Task: estimate the a dielectric-dependent hybrid+SOC result for the junction between Sr0.5Pb0.5Zr0.25Ti0.75O3 and PbZrO3, strained to SrSnO3 (001).
Answer: hole barrier from Sr0.5Pb0.5Zr0.25Ti0.75O3 into PbZrO3 0.074 eV, theoretical bandgap of Sr0.5Pb0.5Zr0.25Ti0.75O3 2.683 eV and theoretical bandgap of PbZrO3 3.392 eV

Task: estimate the r²SCAN+rVV10 result for P2/c GdTaO4(010) on C2/m Zn2V2O7(110).
Answer: W_sep 1.69 J m-2, smallest cross-interface atomic separation 2.03 Å and interfacial dipole -0.165 eV

Task: estimate the MACE-MPA-0 (machine-learned potential) result for SiAl2C (space group R-3m).
Answer: V/N 14 A^3/atom

Q: What does r²SCAN, harmonic give for Hf5YN6 (space group C2/m, #12)?
A: The highest phonon frequency calculated with r2SCAN is 553 cm⁻¹, the min. cell-doubling phonon freq. (r2SCAN, imaginary as negative) is 89 cm⁻¹ and the ratio of the upper to the lower edge of the first phononic band gap (r2SCAN, 1 if gapless) is 1.233.

Q: What does HSE06 hybrid DFT give for alpha-manganese dioxide?
A: The highest magnetic moment on any atom is 2.58 μ_B, the J_s is 0.00 T and the energy by which FM order is favored over the best competing order is -24 meV per magnetic atom.
When MnO2 (P42/mnm) is measured, the ordered moment is 2.34 μB (for Mn).

Task: estimate the r2SCAN meta-GGA result for Ga3Au2Ag2 (space group C2/m, #12).
Answer: Ga 4p orbital occupancy per atom 2.3 and Ga 4p-band center vs. E_F (occupied states) -3.84 eV

Task: estimate the r²SCAN+U result for Rb2K3PuO6 (space group C2/m).
Answer: net spin moment 0.1 μB/atom

Task: estimate the revTPSS result for rock-salt silver(I) chloride.
Answer: bulk elastic modulus 50 GPa
When AgCl (Fm-3m) is measured, the bulk modulus is 44 GPa.

Q: What does r2SCAN meta-GGA give for Ni2KP2 (space group C2/m, #12)?
A: The E_form is -0.6 eV atom⁻¹.

Q: What does r²SCAN+SOC give for holes in Sr2YNbO6 (space group P21/c) (remark: The holes are so heavy that they may hop rather than move in bands, which the calculation assumes)?
A: The max. power factor/τ (T = 300 K) is 17 ×10¹⁰ W/(m K² s) and the max. power factor/τ (T = 600 K) is 20 ×10¹⁰ W/(m K² s).

Task: estimate the SevenNet-0 (machine-learned potential) result for Cu5Ge (space group Cmmm, #65) (in the Cu5Si lattice).
Answer: softest optical mode frequency at q = 0 (negative if unstable) 108.6 cm⁻¹

Q: What does r2SCAN meta-GGA give for uranyl molybdate (space group P21/c, #14)?
A: The ρ_calc is 5.37 g/cm^3, the signed distance to the hull of all other phases (positive above) is -27 meV per atom and the cohesion energy is 6.20 eV atom⁻¹.